cubic Ga2In6PdO8 in Fm-3m, n-type carriers
functional: HSE06 + SOC
S at carrier concentration 1e+18 cm⁻³ and T = 900 K: -440 uV/K
S at carrier concentration 1e+19 cm⁻³ and T = 900 K: -249 uV/K
S at carrier concentration 1e+20 cm⁻³ and T = 900 K: -107 uV/K

CoIr3Si2 in Pmc21
functional: r2SCAN
dNN(Ir–Si): 2.36 Å
dNN(Co–Si): 2.46 Å

kotulskite (PdTe) in P63/mmc, -1.5% uniaxial strain along [0001]
functional: PBEsol+DMFT
maximum long-time d-shell magnetic moment in the paramagnetic phase: 0.031 μB
maximum instantaneous local moment of a d shell: 0.744 μB
QP mass enhancement: 1.030

α-cristobalite GeO2 in P41212, -1.6% uniaxial strain along [110]
functional: B3PW91
computed lowest direct bandgap: 5.575 eV
experiment: unstrained GeO2 (rutile, P42/mnm): band gap 4.68 eV (10 K, optical absorption)

Mo4TcSiB2 in Fmm2
functional: r2SCAN with the coupling to phonons
γ (r2SCAN, with SOC correction if any): 24.12 mJ/(mol K²)

tetragonal HfZnAg2Te4 in I-42m
functional: PBEsol
E_form: -0.3 eV atom⁻¹

amorphous La2O3, Yb on La's site
functional: HSE06
remark: this method missed its lab check; a learned potential made the glass
standard deviation over sites of the vertical charge transition level above the VBM, charge +1 to 0: 0.46 eV
standard deviation over sites of the vertical charge transition level above the VBM, charge -1 to 0: 0.32 eV

tetragonal RhMoNb14 in P4/mmm, neutral V_{Nb} center (site 1 of 5), supercell of 32 atoms
functional: HSE06
density of states N(E) averaged over approximately EF ± 0.4 eV: 0.918 states/eV per atom

K3Sc2AlSe6 in C2/m
functional: r2SCAN+rVV10
effective mass of electrons: 0.71 mₑ

orthorhombic Co4TaB2 in Cmmm
functional: r2SCAN
magnetization: 0.92 T
spin polarization of the density of states at the Fermi level: -26 %

cubic IrRh3 in Pm-3m, +1.5% uniaxial deformation along [001]
functional: GAM
density of states N(E) averaged over approximately EF ± 0.2 eV: 1.497 states/eV per atom
average electron speed at the Fermi level: 4.364 10⁵ m/s
strain energy per atom: 2.696 meV/atom
uniaxial normal stress (compression negative): 4.433 GPa

NiAs-type MgTe in P63/mmc, Co_{Mg} center
functional: r2SCAN+rVV10 with HSE06 band edges
unpaired-electron count n_unp at a net charge of +1: 0.00
unpaired-electron count n_unp at a net charge of 0: 3
unpaired-electron count n_unp at a net charge of -1: 2

tetragonal PbRbIBr2 in P4/mbm
functional: r2SCAN+rVV10
in-plane (ab) electron effective mass: 1.4 mₑ
me*[001]: 0.076 mₑ

Al2GeO5 in Cmcm, (100) surface, ending in Al2GeO5 over Al2GeO5, from the bulk band edges
functional: r2SCAN
surface ionization energy: 7.2 eV

MoBr3 in Pmmn
functional: PBE+U
volume: 40 Å³ per atom
experiment: volume 28.70 Å³/atom (298 K, diffraction)

orthorhombic Fe2Rb3S4 in Pnma
functional: r2SCAN+rVV10
effective mass of electrons along the crystallographic b axis: 14 mₑ
me*[001]: 43 mₑ

triclinic TiIn2RbI6 in P1
functional: r2SCAN+U+rVV10
electron effective mass mn* (density of states): 5.0 mₑ
effective density of states in the conduction band at 300 K: 2.8e+20 cm⁻³
splitting between the lowest CB and the next like-spin CB: 0.04 eV
energy separation to the opposite-spin conduction band minimum: 0.76 eV
mh*: 1.3 mₑ
hole DOS mass mdh: 2.1 mₑ

rhombohedral GaInZnO4 in R3m, Co_{Ga} center
functional: r2SCAN with HSE06 band edges
FWHM at 300 K of the luminescence from electron capture by a centre of charge +1: 0.63 eV

monoclinic Cu2BaTlCl6 in C2/c
functional: r2SCAN+U+rVV10
E_form: -1.4 eV atom⁻¹

Pb2(OH)2BrCl in Cm
functional: r2SCAN
valence-band separation Ev1 − Ev2: 0.32 eV

amorphous SiNOH (atomic ratio Si:N:O:H = 64:21:7:8, 2.140 g/cm3)
functional: r2SCAN+rVV10
remark: a learned potential made the glass
Young modulus: 95.953 GPa
average number of nearest neighbors per atom: 3.575
average nearest-neighbor bond length: 2.082 Å
ΔE_form: -0.478 eV atom⁻¹
pressure: -3.072 GPa

orthorhombic BiNiTi in Pmma
functional: r2SCAN+rVV10
ħω_p (intraband, unscreened): 4.42 eV
unscreened plasma energy (minimum over polarisation directions): 1.46 eV
energy of the lowest-lying plasmon: 15.31 eV
solar energy absorption of an opaque layer: 42 %
luminous transmittance of a 10 nm thick film: 22 %
hyperbolic bandwidth: 0.13 eV

Zn2HfO4 in C2/m, +1% biaxial strain in the (010) plane
functional: HSE06
volume: 13 Å³ per atom

monoclinic CuTiO5Te in P21/c
functional: r2SCAN+rVV10
energetic preference for ferromagnetism over the lowest-lying alternative ordering: -8 meV per magnetic atom